DFT results

Measurements on TiRhAs (Pnma) find a volume of 14.88 Å³/atom (diffraction). DFT-LDA gives TiRhAs in Pnma, #62 (compare: structure) a LDA equilibrium volume of 14.33 A^3/atom and a LDA formation energy of -0.953 eV per atom.